ordered Sr0.5Ca0.5Ga4 in Cmmm / GGA-PBEsol / cell volume per atom: 20.1 Å^3/atom
CrB-type NbB in Cmcm, +1% uniaxial strain along [010] / GGA-PBE (remark: without LO-TO splitting) / highest phonon wavenumber at q = 0 (without LO–TO splitting): 601 cm⁻¹
Ni3OsIr2Pt2 in P4/nmm / r2SCAN meta-GGA / ρ_calc: 17.92 g/cm³ / decomposition energy (negative if stable): 27 meV/atom / E_coh: 6.01 eV/atom / DOS(EF): 0.99 per eV per atom
RbAcS2 in R-3m / HSE06 hybrid DFT / computed band gap Eg: 3.75 eV
chromium niobate (CrNbO4) in Cmmm / r2SCAN+rVV10 / largest site-resolved magnetic moment: 2.40 μ_B / saturation magnetic polarisation Js: 0.00 T / magnetic energy difference ΔE = E_other − EFM (lowest-energy other order): -5 meV per magnetic atom
IrCuAl4 in I422 / GGA-PBE (remark: doubtful: it includes the strain energy of another functional's geometry) / ΔEf: -0.41 eV/atom
sodium bismuth sulfide (NaBiS2) in C2/c / r2SCAN meta-GGA / ρ_calc: 5.08 g/cm³ / decomposition energy (negative if stable): 18 meV/atom / E_coh: 3.18 eV/atom
Mg4Rh2H11 in P4mm / r2SCAN meta-GGA / ρ_calc: 3.65 g/cm³ / decomposition energy (negative if stable): 43 meV/atom / E_coh: 2.87 eV/atom / DOS(EF): 0.13 per eV per atom
PdBi2 in Fm-3m / GGA-PBEsol / electron-phonon resistivity at 300 K along the direction of highest conductivity: 9.81 uOhm cm / ratio of the largest to the smallest principal resistivity: 1.00 / phonon-limited electrical resistivity at 77 K from the Ziman formula: 2.11 uOhm cm / phonon-limited TCR at 300 K: 0.342 % per K / τ_Drude(300 K): 14.6 fs / PBEsol plasma energy: 5.85 eV
ThSbTe in P4/nmm / r2SCAN meta-GGA / planar-surface αs: 55 % / −ε′/ε″ (633 nm): 0.00 / reflectance (633 nm): 31 %
Mn2FePt4Ga in I4/mmm / r2SCAN meta-GGA / ρ_calc: 14.54 g/cm³ / decomposition energy (negative if stable): -1 meV/atom / E_coh: 5.23 eV/atom / DOS(EF): 0.17 per eV per atom
calcite-type InBO3 in R-3c / r2SCAN meta-GGA / conduction-band effective mass: 0.46 m₀
AuGaGeSe4 in I-4 / r2SCAN+rVV10 / ρ_calc: 6.37 g/cm³ / decomposition energy (negative if stable): 33 meV/atom / E_coh: 3.46 eV/atom
magnesium antimonate (MgSb2O6) in P-31m / r2SCAN+rVV10 / ΔEf: -1.80 eV/atom; vs measured: MgSb2O6 (P42/mnm): formation enthalpy -1733 kJ/mol (at 298 K, from the Gibbs energy and entropy)
potassium auride (KAu) in Fm-3m / rev-vdW-DF2 / ρ_calc: 5.29 g/cm³
Li3AgGe in R-3m / r2SCAN+rVV10 / ρ_calc: 4.39 g/cm³ / decomposition energy (negative if stable): 26 meV/atom / E_coh: 2.70 eV/atom / DOS(EF): 0.24 per eV per atom
NaIn2 in P6/mmm, V_Na (q = 0) center, 36-atom cell, Na-rich / MACE-MPA-0 (machine-learned potential) / ΔEf: 0.74 eV
La2Ru3Si3 in P4/nmm / r2SCAN meta-GGA / cell volume per atom: 19.2 Å^3/atom
Li2CaSn in Fm-3m / HSE06 hybrid DFT / ΔEf: -0.56 eV/atom
YInSiO5 in C2/c / r2SCAN meta-GGA / ρ_calc: 5.05 g/cm³ / decomposition energy (negative if stable): 9 meV/atom / E_coh: 6.15 eV/atom
Ta3W5B7 in Amm2 / r2SCAN meta-GGA / ρ_calc: 15.19 g/cm³ / decomposition energy (negative if stable): 26 meV/atom / E_coh: 7.68 eV/atom / DOS(EF): 0.30 per eV per atom
Zn6SSe5 in Cm / optB88-vdW / harmonic mean of the directional hole effective masses: 0.245 m₀
half-Heusler ScNiSb in F-43m / GGA-PBEsol / lowest zone-center optical phonon frequency (negative if imaginary): 204.7 cm⁻¹ / average κL at 300 K: 15.19 W/m·K / average lattice thermal conductivity of the isotopically pure crystal at 300 K: 15.67 W/m·K; vs measured: thermal conductivity 8.1 W/(m K) (295 K, measured total)
ScVC2 in R-3m / r2SCAN, for the best-conducting or the mean polarisation (remark: above a zero of ε1 at 0.46 eV that is too damped to count) / lowest plasmon energy ħω_p (highest-conductivity or averaged polarization): 12.29 eV